Calculated properties

| Formula | Space group | System | Method | Result | experimental value |
|---|---|---|---|---|---|
| RbIO3 | R3m, No. 160 | - | r²SCAN | powder d_eff 8.46 pm/V; largest second-harmonic generation d coefficient for all-parallel polarisations 11.4 pm/V; Miller coefficient 0.682 pm/V | - |
| Y4GeTe4 | C2/m, No. 12 | - | r²SCAN+rVV10 | average frequency weighted by the Y partial VDOS 134 cm-1; average frequency weighted by the Ge partial VDOS 158 cm-1; average frequency weighted by the Te partial VDOS 102 cm-1 | - |
| Bi2TiO5 | Cmc21, No. 36 | - | r²SCAN | highest longitudinal piezoelectric constant e 2.12 C/m2; maximum d_33 over all directions 25.3 pC/N; largest piezoelectric shear constant d 22.3 pC/N; magnitude of d_h 45.6 pC/N; maximum longitudinal piezoelectric voltage coefficient 59.0 mV m/N; largest squared thickness coupling factor 13.6 % | - |
| C15 NdPt2 | - | - | revPBE+D3 | ΔE_f -1.0 eV per atom | formation enthalpy = -293.8 kJ/mol (powder, direct synthesis calorimetry) |
| ScGaAl2N4 | Cmmm, No. 65 | - | r²SCAN | lowest zone-centre optic mode frequency (negative when imaginary) 183.6 cm-1 | - |
| TiRhAg2 | I4/mmm, No. 139 | at 3 GPa | OFR2 | calculated E_g 0.0 eV | - |
| FrMnP | P4/nmm | - | r²SCAN+rVV10 | 3d orbital population per Mn atom (occupied states) 5.5; occupied Mn 3d band center relative to the valence band maximum -2.86 eV; 3p orbital population per P atom (occupied states) 4.5; occupied P 3p band center relative to the valence band maximum -2.48 eV | - |
| MgP2O6 | C2/c, No. 15 | - | HSE06 | calculated minimum direct band gap 7.89 eV; calculated SOC-corrected band gap 7.89 eV | - |
| LaRhGa2 | Cmcm, No. 63 | - | r²SCAN | mass density 7.88 g/cc | - |
| Mn2Ni | I41/amd, No. 141 | - | r²SCAN | relative change in magnetic moment per unit volumetric strain, (dM/M)/(dV/V) 0.72; bulk modulus 121 GPa | - |
| PbHg2UO6 | R-3 | - | HSE06 | calculated minimum direct band gap 2.89 eV; calculated SOC-corrected band gap 2.53 eV; calculated spin-orbit-corrected direct band-gap energy 2.73 eV | - |
| C11H9NO4 | P21, No. 4 | - | r²SCAN+rVV10 shifted to the HSE06 gap | n(589 nm) at 37° from the a axis 1.70; refractive index n along [010] at λ = 589 nm 1.75; refractive index n for 589 nm light polarised at 49° to the c axis 1.96 | - |
| MgZn3STe3 | Amm2, No. 38 | neutral S on the Te site (STe) (next to 1 Mg and 3 Zn), simulation box of 32 atoms | HISS | calculated widest band gap in the vicinity of the Fermi level 1.741 eV; calculated ε(lowest unoccupied) − ε(highest occupied) 1.741 eV | - |
| La5Pb3 (10-10) | P63/mcm, No. 193 | terminated by LaPb over La | r²SCAN | workfunction 2.9 eV | - |
| Rb2Cu2NiCl6 | P-1, No. 2 | - | r²SCAN+U+rVV10 | hull distance 37 meV atom⁻¹; mass density 3.57 g/cc | - |
| La4O4Se3 (010) | Amm2, No. 38 | terminated by 2 Se (out of La4O4Se3) over La4O4Se2 (out of La4O4Se3) and La4O4Se3, from the bulk band edges | HSE06 | conduction band minimum below the vacuum level 3.5 eV | - |